First-principles data

Crystal  Space group  Case  Method  Result  experiment
ZrSn2S2Se4  Cm  at 1 GPa  HSE06+D3  unit-cell parameter a 13.95 Å; unit cell dimension b 3.725 Å; cell parameter along the c axis 8.789 Å; crystallographic density D$_x$ 5.319 g cm⁻³; ⟨d$_{NN}$⟩ 2.611 Å; shortest S nearest-neighbour distance 2.539 Å  -
rhombohedral Bi$_2$Te$_3$  -  -  r2SCAN  unit-cell parameter a 4.415 Å; cell parameter along the c axis 32.854 Å  a = 4.383, c = 30.487 Å (293 K, maximum-melting composition, slightly Bi-rich)
Mg3NbAu4  P4/mmm  +2% biaxial strain in the (001) plane  r2SCAN  unit-cell parameter a 3.171 Å; cell parameter along the c axis 13.96 Å; crystallographic density D$_x$ 11.28 g cm⁻³; ⟨d$_{NN}$⟩ 2.831 Å; shortest Au nearest-neighbour distance 2.813 Å; d$_{max}$ from Au to its first coordination shell 3.171 Å  -
tetragonal TiWCo$_3$Al$_3$ intermetallic  P$\bar{4}$m2  Hf substitutional on W, 1 in 4  r2SCAN  unit-cell parameter a 3.758 Å; cell parameter along the c axis 7.772 Å; doped-site bond distance d$_{avg}$, averaged over the 12 nearest neighbours 2.717 Å; volume change per atom 1.023 %  -
trigonal titanium molybdenum aluminum nitride TiMoAlN  P$\bar{3}$m1  O substitutional on N (next to 6 Mo), 1 in 8  r2SCAN  unit-cell parameter a 2.918 Å; cell parameter along the c axis 14.01 Å; doped-site bond distance d$_{avg}$, averaged over the 6 nearest neighbours 2.290 Å; volume change per atom 0.629 %  -
Mg7CuO8  R-3m  at 10 GPa  r2SCAN  unit-cell parameter a 2.919 Å; cell parameter along the c axis 57.16 Å; crystallographic density D$_x$ 4.272 g cm⁻³; ⟨d$_{NN}$⟩ 2.059 Å; shortest O nearest-neighbour distance 2.041 Å; d$_{max}$ from O to its first coordination shell 2.091 Å  -
Hf$_2$InC MAX phase  -  -  r2SCAN  unit-cell parameter a 3.314 Å; cell parameter along the c axis 14.80 Å; crystallographic density D$_x$ 11.42 g cm⁻³; ⟨d$_{NN}$⟩ 2.484 Å; shortest Hf nearest-neighbour distance 2.268 Å; d$_{max}$ from Hf to its first coordination shell 2.268 Å  a = 3.3, c = 14.73 Å (MAX phase), density = 11.57 g/cm³ (theoretical density from lattice parameters)
LiNO3  R-3c  -  AM05  unit-cell parameter a 4.734 Å; cell parameter along the c axis 15.284 Å  a = 4.692, c = 15.215 Å (single crystal, single-crystal X-ray diffraction)
tetragonal BaMg$_2$Au$_2$ intermetallic  I4/mmm  +0.75% uniaxial strain along [001]  r2SCAN  unit-cell parameter a 4.450 Å; cell parameter along the c axis 12.75 Å; crystallographic density D$_x$ 7.626 g cm⁻³; ⟨d$_{NN}$⟩ 2.914 Å; shortest Au nearest-neighbour distance 2.767 Å; d$_{max}$ from Au to its first coordination shell 3.087 Å  -
B2 ZrCo  Pm$\bar{3}$m  -  r2SCAN  unit-cell parameter a 3.209 Å  a = 3.196 Å (X-ray diffraction)
trigonal SrYZn$_2$Ga$_2$ intermetallic  P$\bar{3}$m1  -  r2SCAN  unit-cell parameter a 4.460 Å; cell parameter along the c axis 7.800 Å; crystallographic density D$_x$ 5.522 g cm⁻³; ⟨d$_{NN}$⟩ 2.794 Å  -
β-Na$_2$S$_2$  -  -  revTPSS  unit-cell parameter a 4.494 Å; cell parameter along the c axis 10.243 Å  a = 4.494, c = 10.228 Å (β, Li2O2 type, X-ray diffraction)